Simulation summary

Au1 F6 La1 (space group Fm-3m) / r2SCAN / lowest optical-branch frequency at the BZ center (negative for an imaginary mode) -292.2 1/cm
ordered Ta0.25Nb0.75NO (space group C2) / OFR2 / harmonic mean of the directional hole effective masses 0.506 m0 / energy of mixing ΔE_mix (reference states: TaNO and NbNO, both in space group I41md) 0.106 meV per atom
Cu2 Mo3 O12 Yb1 (space group P21/m) / r2SCAN+U / imaginary part of the dielectric constant due to interband transitions at 3 eV 0.81 / imaginary part of the dielectric constant due to interband transitions at 5 eV 5.7
AlGaP (Al content 25%)–AlGaP (Al content 62.5%) heterointerface, (001) orientation, at the in-plane lattice constant of Al0.25Ga0.75P / HSE06+SOC / barrier height for electrons going from Al0.25Ga0.75P to Al0.625Ga0.375P -0.238 eV / barrier height for holes going from Al0.25Ga0.75P to Al0.625Ga0.375P 0.217 eV / calculated band gap of Al0.25Ga0.75P 2.239 eV / calculated band gap of Al0.625Ga0.375P 2.218 eV
La1 Na1 Pb2 S4 (space group I4/mmm) / r2SCAN+rVV10 / electric field gradient Vzz at Na 0.46 ×10²¹ V/m² / electric field gradient asymmetry η at the sodium nucleus 0.00 / modulus of the sodium nuclear quadrupole coupling e²Qq/h 1.17 MHz / Na NQR frequency ν_NQR (highest line) 0.583 MHz / electric field gradient Vzz at Pb 1.45 ×10²¹ V/m² / electric field gradient asymmetry η at the lead nucleus 0.00
SrGeO3 (space group P21/c), (001) surface, ending in SrO over O, from the bulk band edges / r2SCAN / surface electron affinity 1.53 eV
beta-Li3TaO4 (space group C2/c) / r2SCAN / frequency of the most intense IR-active phonon 278 1/cm / infrared intensity IIR of the strongest IR-active phonon 852 km/mol / total infrared absorption intensity 6102 km/mol / maximum polar-mode LO frequency ωLO 831 1/cm
Cr2 Cu1 S4 (space group I41/amd), +2% biaxial strain in the (001) plane, other dimensions held / optB88-vdW / electronic DOS in a window of about ±0.4 eV centered on the Fermi energy 0.429 states/eV per atom / electron spin polarization in an energy window around EF 78.71 % / highest spin magnetic moment among all atomic sites 2.791 Bohr magnetons
Ca1 Ni1 O8 Pd3 (space group R-3m), at 300 K / r2SCAN+U / median heat-carrier speed in the most thermally conductive direction 3.3 km s⁻¹ / median lifetime of heat-carrying phonons along the direction of highest thermal conductivity 18 ps
face-centered cubic platinum(111)/monoclinic niobium ditelluride (20-1) interface / r2SCAN+rVV10 / work per unit area to separate the interface into two free surfaces 1.66 J m-2 / minimum interfacial distance 2.56 Å / ΔΦ (Pt relative to NbTe2) 0.818 eV
tetradymite-type Sb2Te2Se / r2SCAN+rVV10 / compression modulus 31 GPa [lab value: bulk modulus 44 GPa (powder, high-pressure X-ray diffraction)]
3R-AgScO2, Sc_i defect, in equilibrium with the phases into which the crystal would decompose / r2SCAN with HSE06 band edges / defect formation energy of the -3 charge state for EF at the valence band edge 18.92 eV
Li4 Mn1 Te3 (space group P-3m1) / r2SCAN+rVV10 / compression modulus 25 GPa
α-GeS / r2SCAN+D4 / average volume per atom 21.3 A^3/atom [lab value: volume 20.48 Å³/atom (diffraction)]
Ca2 Ge7 O16 (space group P-4b2) / r2SCAN / mean Bader charge on calcium atoms 1.65 e / mean Bader charge on germanium atoms 2.53 e / mean Bader charge on oxygen atoms -1.31 e
N1 Sb2 Sc2 Ti2 (space group I4/mmm), antimony-121 Mössbauer spectra / r2SCAN / Sb isomer shift relative to InSb 1.99 mm/s / antimony nuclear quadrupole coupling e²Qq 0.52 mm/s / electric field gradient Vzz at Sb -1.18 ×10²¹ V/m²
La3InO6 (space group Cmc21), F on O's site, site 8b at 0.16 0.01 0.27, in the growth that favours it most / r2SCAN with HSE06 band edges (remark: further charges may be stable) / defect formation energy of the +1 charge state for EF at the valence band edge -2.56 eV
In5 La2 Pt3 (space group Cmc21) / r2SCAN / La-5d N(EF) per eV per La atom 0.76 / La-4f N(EF) per eV per La atom 0.10 / Pt-5d N(EF) per eV per Pt atom 0.23 / In-5s N(EF) per eV per In atom 0.064 / In-5p N(EF) per eV per In atom 0.48
Bi2 O7 Ti2 (space group P31) / r2SCAN with spin-orbit coupling / r²SCAN spin-splitting energy ΔE at the VBM 14 meV / conduction-band-edge spin splitting calculated with r²SCAN 39 meV / linear spin-splitting coefficient at the conduction band minimum (r2SCAN) 0.30 eV Å / relative weight of the Rashba component in the r2SCAN conduction-band-edge spin texture 64 % / proportion of conduction band edge spin polarization along one axis, r2SCAN meta-GGA 97 %
Pt3CuSn (space group C2/c) / r2SCAN / compression modulus 203 GPa
olivine-type Mg2GeSe4, V_Se defect, site 8d at 0.17 0.52 0.25 / r2SCAN with HSE06 band edges (remark: further charges may be stable) / ZPL (e⁻ capture at q = +1) 1.66 eV / relaxation energy for electron capture in charge state +1 0.90 eV / average phonon energy ⟨ħω⟩ for electron trapping at a defect of charge +1 25 meV / lower bound on the HR factor for electron capture at charge +1 36.4 / classical CC-diagram barrier to nonradiative electron trapping by a defect of charge +1 0.16 eV / emission peak energy for radiative electron capture in charge state +1 0.76 eV
LaPt2P2 (space group I4/mmm) / r2SCAN / optical dielectric constant (real part, 633 nm) 6.3 / ε″(633 nm) 17
Ca4 Ir1 Zn1 (space group C2/c) / r2SCAN (remark: metallic, and in good metals electrons carry most of the heat) / K/μ 2.47 / longitudinal wave speed cL 3.40 km s⁻¹ / vt 1.74 km s⁻¹ / mean sound velocity vm 1.95 km s⁻¹ / Debye temperature (ΘD) 189 K / minimum lattice thermal conductivity κ_min 0.41 W/(m·K)
NaLiGeBr4 (space group Imma) / HSE06 / calculated energy gap 3.42 eV
Bi3InS6 (space group R3m), at 300 K / r2SCAN+rVV10 / phonon frequency below which 50% of the heat is carried 33 1/cm / phonon frequency below which 90% of the heat is carried 144 1/cm
ordered KLiSe0.5S0.5 (space group P4mm) / r2SCAN / electric field gradient Vzz at S 0.036 ×10²¹ V/m² / electric field gradient asymmetry η at the sulfur nucleus 0.00 / modulus of the sulfur nuclear quadrupole coupling e²Qq/h 0.060 MHz / S NQR frequency ν_NQR (highest line) 0.030 MHz
calcio-olivine (Ca2SiO4) / r2SCAN / rms atomic displacement of calcium per Cartesian direction at 0 K 0.047 Å / rms atomic displacement of silicon per Cartesian direction at 0 K 0.042 Å / rms atomic displacement of oxygen per Cartesian direction at 0 K 0.056 Å
Cu3VSeS3 (space group Cmc21) / r2SCAN+rVV10 / compression modulus 48 GPa
Na4 Se4 Th1 (space group C2/m) / r2SCAN+rVV10 / energy spacing of the two uppermost valence bands 0.00 eV
B1 Cl1 N2 Sr2 (space group Pnma) / r2SCAN / K/μ 2.87 / longitudinal wave speed cL 4.91 km s⁻¹ / vt 2.40 km s⁻¹ / mean sound velocity vm 2.69 km s⁻¹ / Debye temperature (ΘD) 296 K / minimum lattice thermal conductivity κ_min 0.73 W/(m·K)
K3Zn(NO3)Cl4 (space group Pnma) / r2SCAN / occupation n_3p per Cl atom 5.7 / occupied Cl 3p band centre relative to the VBM -1.60 eV / occupation n_2p per O atom 4.5 / occupied O 2p band centre relative to the VBM -3.02 eV
Fe2Al3Ga (space group C2), +1% biaxial strain in the (001) plane / PBEsol / lowest optical-branch frequency at the BZ center (negative for an imaginary mode) 106.9 1/cm